formula & space group & case & method & remark & E$_{form}$ [eV per atom] & measured \\
\hline
intermetallic MnWIr$_{6}$ & P-6m2 & - & LDA & not the ground state; doubtful: it includes the strain energy of another functional's geometry & -0.21 & - \\
barium lithium copper oxide BaLiCuO$_{2}$ & P-4m2 & superlattice, 2/2 stacking & MS2 & doubtful: it includes the strain energy of another functional's geometry & -1.74 & - \\
MgCdPbSiPAs3 & P1 & - & r2SCAN & - & -0.24 & - \\
C$_{10}$H$_{21}$ClN$_{2}$O & P2$_{1}$ & - & r²SCAN+rVV10 & - & -0.25 & - \\
Pd$_{7}$CdBrF$_{15}$ & P1 & - & r²SCAN0 & - & -1.67 & - \\
copper magnesium oxide Cu$_{2}$Mg$_{2}$O$_{3}$ & I4$_{1}$/amd & - & r2SCAN & - & -1.67 & - \\
barium iridium lead oxide BaIrPbO$_{6}$ & P312 & - & TM & - & -1.29 & - \\
Ba$_{10}$Ge$_{7}$O$_{3}$ & P-6m2 & - & r2SCAN & - & -1.29 & - \\
V$_{6}$Ni$_{4}$Bi$_{2}$Ag$_{3}$NaO$_{24}$ & C2/c & - & r²SCAN+U & - & -1.82 & - \\
ZnGe(As$_{0.75}$P$_{0.25}$)$_{2}$ & I-42d & random mixed crystal & r2SCAN & - & -0.24 & - \\
PbGe$_{2}$Si$_{5}$ & I-42m & - & AM05 & - & 0.16 & - \\
Ir$_{4}$Ta$_{2}$ScYSb$_{4}$ & P2$_{1}$ & superlattice, 2/2 stacking & r²SCAN+rVV10 & doubtful: it includes the strain energy of another functional's geometry & -0.88 & - \\
intermetallic Zr$_{3}$Nb$_{3}$Au$_{2}$ & R32 & - & OFR2 & - & -0.27 & - \\
cesium potassium cobalt hydride CsKCoH$_{3}$ & C2/m & - & r2SCAN & - & -0.10 & - \\
Mo5Si2 & P1 & - & r2SCAN & - & -0.30 & - \\
Ca4OsN4 & P-1 & - & r2SCAN & - & -0.78 & - \\
aluminum niobium molybdenum oxide AlNbMoO$_{7}$ & Cm & spin-restricted & r²SCAN+rVV10 & - & -2.60 & - \\
intermetallic Zr$_{2}$AuAl$_{3}$ & R-3m & - & r2SCAN & - & -0.68 & - \\
Ge$_{2}$Ga$_{2}$Te$_{5}$ & P-3m1 & - & optB88-vdW & doubtful: it includes the strain energy of another functional's geometry & -0.13 & - \\
Ba$_{5}$Si$_{2}$N$_{6}$ & C2/c & - & r2SCAN & - & -1.08 & - \\
SnK$_{2}$GeBr$_{6}$ & R3 & - & SCAN+rVV10 & doubtful: it includes the strain energy of another functional's geometry & -1.36 & - \\
magnesium copper arsenide MgCuAs & Pnma & - & r2SCAN & - & -0.44 & - \\
UHBr$_{6}$ & P-1 & - & r²SCAN+rVV10 & - & -1.11 & - \\
CdMg$_{3}$Na$_{2}$Cs$_{2}$Sb$_{4}$ & Cm & - & PBEsol & - & -0.46 & - \\
titania-II & - & - & r2SCAN & - & -3.33 & TiO2 (P42/mnm): formation enthalpy -943.9 kJ/mol (298 K, CODATA review of thermochemical data) \\
InSiTe$_{3}$ & P-31m & - & r²SCAN+rVV10 & - & -0.30 & - \\
Al2Si2O7 & C2/c & - & HSE06 & - & -3.02 & Al2Si2O7 (metakaolinite): formation enthalpy -3341 kJ/mol (298 K) \\
intermetallic MgNi$_{4}$Au & F-43m & - & r2SCAN & - & -0.08 & - \\
Al$_{3}$CuNiCoZr$_{3}$ & P-6 & - & r2SCAN & - & -0.58 & - \\
2H-molybdenum diselenide & P6$_{3}$/mmc & - & SCAN & - & -0.69 & formation enthalpy -234.4 kJ/mol (298 K, fluorine combustion calorimetry) \\
ThTcAsN & P4/nmm & - & r2SCAN & - & -1.23 & - \\
Ag$_{2}$GeS$_{3}$ & Cmc2$_{1}$ & - & optB88-vdW & - & -0.24 & formation enthalpy -198 kJ/mol (298 K, EMF) \\